We ran r2SCAN on B2 AlCo and found that its ρ(300 K) is 3 μΩ-cm. Experiment gives it a resistivity of 14 μΩ cm (295 K).
We ran r²SCAN+rVV10 on post-perovskite PtCaO3 and found that its density ρ is 8.32 g/cm³, its energy relative to the most stable decomposition products is -44 meV atom⁻¹ and its atomization energy per atom is 5.23 eV per atom.
When B2 CsCl is calculated with AM05, the Poisson's ratio (Hill) is 0.265, the polycrystalline longitudinal sound velocity is 2.741 km s⁻¹, the polycrystalline transverse sound velocity is 1.550 km s⁻¹ and the Debye temperature from elastic constants is 156.5 K. As measured, CsCl (Pm-3m) has a Poisson's ratio of 0.27, a longitudinal speed of sound of 2.809 km/s (CsCl type, 298 K, Hill average from single-crystal constants, ultrasonic pulse), a transverse speed of sound of 1.594 km/s (CsCl type, 286 K, Hill average from single-crystal constants, ultrasonic pulse) and a Debye temperature of 175 K (from measurements near half the Debye temperature).
When ThI2Cl2 (No. 74) is calculated with r²SCAN+rVV10, the volume is 33 Å³/atom.
We ran phonons alone in r²SCAN, at 300 K on Sc3SiS2 (Immm) and found that its r2SCAN electron mean free path at 300 K is 11.0 nm.
When a 2D sheet of Ge4SSeTe2 (No. 6) (layer count 2) is calculated with rev-vdW-DF2, the CBM effective mass is 0.14 m_0.
When BeZnK4O4 (No. 23) (temperature: 300) is calculated with Boltzmann equation in PET-MAD (on a structure that the potential relaxed and DFT didn't), the Tr(κ_L)/3 at 300 K (BTE, ML interatomic potential) is 1.50 W/(m·K), the lattice thermal conductivity (LTC) along the highest-LTC direction, MLFF-based BTE, 300 K is 2.10 W/(m·K), the lattice thermal conductivity along the least conductive direction at 300 K (BTE, machine-learned potential) is 0.90 W/(m·K), the lattice thermal conductivity anisotropy ratio κ_max/κ_min at 300 K (BTE, machine-learned potential) is 2.48, the isotopically pure mean κ_L at 300 K (MLIP, BTE) is 1.50 W/(m·K) and the MLIP-BTE average phonon linewidth normalized by frequency at 300 K is 5.4 %.
We ran vdW-DF-C09 on Ga3Co (No. 123) and found that its N(E) within ~0.2 eV of E_F is 0.509 states/eV per atom and its average Fermi velocity is 5.917 10⁵ m/s.
When Cs2Sb2Al2O7 (No. 164) is calculated with r²SCAN+rVV10, the CBM effective mass is 0.69 m_0.
We ran r2SCAN on MoPb2O5 (No. 12) ([010] axis strained by +2%, remaining dimensions unchanged) (remark: doubtful) and found that its CBM effective mass is 1.09 m_0.
We ran mBJ on NbTaLi2O6 (No. 148) ((0001) in-plane biaxial strain of -1%) and found that its calculated E_g^dir is 3.892 eV.
When CdPtSr (No. 189) is calculated with r2SCAN, the volume is 24 Å³/atom. Experiment gives CdPtSr (Pnma) a volume of 24.41 Å³/atom (298 K, diffraction).
When AgBaAs (No. 194) is calculated with PET-OMAD-S (machine-learned potential) (remark: without LO-TO splitting), the highest optical phonon frequency at Γ is 167 1/cm.
We ran PBEsol on NiAs-type ScTe (P63/mmc) and found that its Debye temperature from elastic constants is 283.5 K.
We ran r2SCAN on GaCr4MoSi2 (No. 140) and found that its total magnetic moment per atom is 0.1 μ_B/atom.
When a thin film exposing the (100) face of GeSiN2O (approximately 10 Å thick, indexed in the ordered unit cell, with Sb on the outermost N sites) is calculated with PBEsol, the average nearest-neighbor distance ⟨d_NN⟩ is 1.812 Å, the thickness d from the bottommost to the topmost atom is 10.29 Å and the nearest-neighbour separation between a substitutional atom and the host film is 2.519 Å.
When BeHgS2 (P3m1) is calculated with LDA, the calculated energy gap is 0.8 eV.
When ZrBrCl (No. 187) is calculated with vdW-DF-cx, the total magnetic moment per atom is 0.0 μ_B/atom.
We ran r²SCAN with the coupling to phonons on RhTc2Si2 (No. 139) and found that its linear specific heat coefficient at the r2SCAN level is 12.37 mJ/(mol K²).
When MnBaOS (No. 63) is calculated with r²SCAN+rVV10, the ΔE_f is -2.2 eV per atom.
When Ti on the Sc site (site 1 of 2) in Sc3Y2N5 (No. 12) (1 in every 9 substituted) is calculated with PBEsol, the calculated E_LUMO − E_HOMO is 0.000 eV.
We ran r²SCAN+rVV10 with independent particles and HSE06's gap, at long wavelengths on ZrHg3Te2Br6 (No. 166) and found that its long-wavelength birefringence in the independent-particle approximation is 0.010 and its static refractive index in the independent-particle approximation is 2.32.
We ran r2SCAN on Zr2SeS2 (C2/m) and found that its spectral bandwidth of optical hyperbolicity is 0.00 eV, its CIELAB chroma C*_ab is 4, its L* is 59, its color coordinate a* is -4, its b* component in CIE L*a*b* color space is -2 and its plasma energy (minimum over polarisation directions) is 3.45 eV.
We ran PET-OMAD-S (machine-learned potential) on Ni2TlS2 (I4/mmm) and found that its shear modulus (VRH average) is 12.63 GPa, its Hill-averaged Young's modulus is 35.24 GPa, its C11 is 88.55 GPa, its C12 is 48.62 GPa, its C13 is 49.76 GPa and its C33 is 53.79 GPa.